First-principles data

r2SCAN+U gives alpha-Ni₂SiO₄ (remark: without LO-TO splitting) a highest zone-center phonon of 962 cm-1. When Ni2SiO4 (spinel, Fd-3m) is measured, the highest zone-centre phonon is 849 cm⁻¹ (Raman).
r2SCAN meta-GGA gives CaSc2ZrO6 [R3] (at 2.5 GPa) (remark: without LO-TO splitting) a highest zone-center phonon of 673 cm-1.
r2SCAN+rVV10 gives SnCdSeTe [Pmn21] (remark: without LO-TO splitting) a highest zone-center phonon of 131 cm-1.
GGA-PBEsol predicts that InGeSbI6 [P312] (remark: without LO-TO splitting) has a highest zone-center phonon of 153 cm-1.
PET-OMat-S (machine-learned potential) gives Fe₂O₅ [C2/m, No. 12] (remark: not the ground state; without LO-TO splitting) a highest zone-center phonon of 578 cm-1.
rVV10 predicts that PdSnS₄ [C2/m, No. 12] (remark: without LO-TO splitting) has a highest zone-center phonon of 313 cm-1.
GGA-PBEsol predicts that Y₂AsTe [R3̄m, No. 166] (remark: without LO-TO splitting) has a highest zone-center phonon of 214 cm-1.
vdW-DF2 predicts that IrRu [Pm-3m] (remark: doubtful; without LO-TO splitting) has a highest zone-center phonon of 112 cm-1.